Simulation summary

tetragonal Cu2ZnGeTe4 (I-4)
functional: PET-OMAD-S (machine-learned potential)
direction-averaged lattice contribution to the thermal conductivity at 300 K: 8.240 W/mK
phonon thermal conductivity κph in the plane normal to c at 300 K: 8.460 W/mK
c-axis lattice thermal conductivity at 300 K: 7.800 W/mK
κl,avg (300 K, no isotope scattering): 8.428 W/mK
lab value: thermal conductivity = 3.8 W/(m K) (295 K, less the electrons' part, lattice part)

trigonal ordered CuGa0.5Al0.5O2 (P-3m1), at 4 gigapascals
functional: PET-OMAD-S (machine-learned potential)
direction-averaged lattice contribution to the thermal conductivity at 300 K: 26.75 W/mK
phonon thermal conductivity κph in the plane normal to c at 300 K: 26.99 W/mK
c-axis lattice thermal conductivity at 300 K: 26.26 W/mK
κl,avg (300 K, no isotope scattering): 27.13 W/mK

orthorhombic ordered GaP0.25As0.75 (Pmm2)
functional: PET-OMat-S (machine-learned potential)
direction-averaged lattice contribution to the thermal conductivity at 300 K: 25.68 W/mK
κl,avg (300 K, no isotope scattering): 26.10 W/mK